{"compound": "MnHf8Te6", "space_group": "#59", "method": "r²SCAN+rVV10", "net magnetic moment μ [μ_B/atom]": 0.00}
{"compound": "Mn2RhZn", "space_group": "F-43m", "method": "r²SCAN", "ΔHf [eV atom⁻¹]": -0.32}
{"compound": "L-SbOF", "system": "antisite F on the O sublattice", "method": "r²SCAN+rVV10 with HSE06 band edges", "(1+/0) charge transition level above the VBM [eV]": 2.77, "(1+/0) charge transition level below the CBM [eV]": 1.42, "(0/1-) charge transition level above the VBM [eV]": 2.90, "(0/1-) charge transition level below the CBM [eV]": 1.28}
{"compound": "anti-CdI2-type Ti2O", "method": "r²SCAN", "shear modulus μ [GPa]": 121, "Young's modulus E [GPa]": 301}
{"compound": "LiBaF3", "space_group": "#221", "method": "r²SCAN", "bulk-to-shear modulus ratio": 1.63, "longitudinal sound velocity [km/s]": 5.25, "transverse sound velocity [km/s]": 3.05, "mean sound speed [km/s]": 3.38, "Debye temperature (ΘD) [K]": 433, "lower limit of lattice thermal conductivity [W m-1 K-1]": 1.2, "measured": "longitudinal speed of sound = 5.082 km/s (single crystal, 293 K, Hill average of single-crystal constants, ultrasonic pulse), transverse speed of sound = 2.956 km/s (cubic, 293 K, Hill average of single-crystal elastic constants, ultrasonic pulse), Debye temperature = 417.9 K (single crystal, 293 K, from elastic constants, from Hill average velocities, ultrasonic pulse)"}
{"compound": "Y3Au2Zn2Si4", "space_group": "#71", "method": "r²SCAN", "ΔHf [eV atom⁻¹]": -0.66}
{"compound": "BiInSn2Te4", "space_group": "#119", "method": "r²SCAN+rVV10", "real relative permittivity (n² − k²) at 633 nm": -12, "ε2 at 633 nm": 32}
{"compound": "Nb3CrRu2", "space_group": "#65", "method": "r²SCAN", "ΔHf [eV atom⁻¹]": -0.20}
{"compound": "Zr2TaVN2", "space_group": "#99", "method": "PET-OMat-S (machine-learned potential)", "GH [GPa]": 108.7, "E_Hill [GPa]": 277.0, "C11 [GPa]": 317.8, "C12 [GPa]": 148.7, "C13 [GPa]": 132.3, "C33 [GPa]": 376.3}
{"compound": "Zr2AuCu", "space_group": "#123", "method": "PET-OMat-S (machine-learned potential)", "remark": "doubtful: it relaxed to a cell whose proportions differ from the given one's by over 8%", "lowest zone-centre optic mode frequency (negative when imaginary) [cm^-1]": 76.98}
{"compound": "Sc3Pt2In3", "space_group": "#189", "method": "r²SCAN", "bulk elastic modulus [GPa]": 102}
{"compound": "Ti7NbN8", "space_group": "Fm-3m", "method": "r²SCAN", "maximum phonon energy [meV]": 78}
{"compound": "ordered In0.25Al0.75P0.5As0.5", "space_group": "#160", "system": "at 6 GPa", "method": "AM05", "calculated band gap Eg [eV]": 1.10}
{"compound": "CaLa2FeO6", "space_group": "#2", "method": "r²SCAN+U", "volume [A^3/atom]": 12.9}
{"compound": "GeTe(111) (Fm-3m)/MoS2(0001) (R3m) stack", "method": "r²SCAN+rVV10", "ideal work of separation [J m-2]": 0.32, "shortest interatomic distance across the interface [Å]": 2.94, "interface dipole barrier [eV]": -0.20}
{"compound": "C7H6Cl2N4", "space_group": "#14", "method": "r²SCAN+rVV10", "volume [A^3/atom]": 11.4}
{"compound": "La3CuSiS7", "space_group": "P63", "method": "r²SCAN", "ordinary index of refraction no (E ⊥ c)": 2.567, "refractive index nc (E ∥ c)": 2.511}
{"compound": "(100)-oriented Co6Pd surface", "space_group": "#139", "system": "film thickness 3.8 Å", "method": "r²SCAN", "E_vac − EF [eV]": 4.26}
{"compound": "LaTaO4", "space_group": "#36", "method": "r²SCAN", "lowest zone-centre optic mode frequency (negative when imaginary) [cm^-1]": 54.38, "orientationally averaged electronic relative permittivity εr,∞": 4.692, "orientationally averaged refractive index in the long-wavelength limit": 2.166, "measured": "LaTaO4 (monoclinic P21/c): electronic permittivity = 4.63 (ceramic, 300 K, infrared reflectivity fit)"}
{"compound": "Na5InF8", "space_group": "#12", "method": "r²SCAN", "remark": "doubtful", "directionally averaged hole effective mass (harmonic mean) [mₑ]": 7.631}
{"compound": "Mg2CoSe3", "space_group": "#166", "method": "r²SCAN+rVV10", "remark": "the magnetic order is undecided", "maximum on-site magnetic moment [Bohr magnetons]": 2.48, "volume magnetization μ0M [T]": 0.00}
{"compound": "ordered In0.5Ga0.5As0.5P0.5", "space_group": "#160", "method": "HSE06 + SOC", "σaa/τ at zero doping and T = 300 K [×10¹⁸ per Ω m s]": 6.2e-06, "σaa/τ at zero doping and T = 600 K [×10¹⁸ per Ω m s]": 0.0070, "σaa/τ at zero doping and T = 900 K [×10¹⁸ per Ω m s]": 0.098, "conductivity-to-relaxation-time ratio (undoped, c direction, 300 K) [×10¹⁸ per Ω m s]": 3.1e-06, "conductivity-to-relaxation-time ratio (undoped, c direction, 600 K) [×10¹⁸ per Ω m s]": 0.0035, "conductivity-to-relaxation-time ratio (undoped, c direction, 900 K) [×10¹⁸ per Ω m s]": 0.046}
{"compound": "GaAs/Al0.3125Ga0.6875As0.625P0.375 grown on GaAs(001)", "method": "HSE06 + SOC", "conduction band lineup (Al0.3125Ga0.6875As0.625P0.375 measured from GaAs) [eV]": 0.270, "valence band lineup (GaAs measured from Al0.3125Ga0.6875As0.625P0.375) [eV]": 0.293, "calculated Eg(GaAs) [eV]": 1.30, "calculated Eg(Al0.3125Ga0.6875As0.625P0.375) [eV]": 1.87}
{"compound": "Na3As-type Rb3Sb", "system": "Sn on the Sb site", "method": "r²SCAN+rVV10 with HSE06 band edges", "number of unpaired electrons in the +1 charge state": 2, "number of unpaired electrons in the 0 charge state": 1}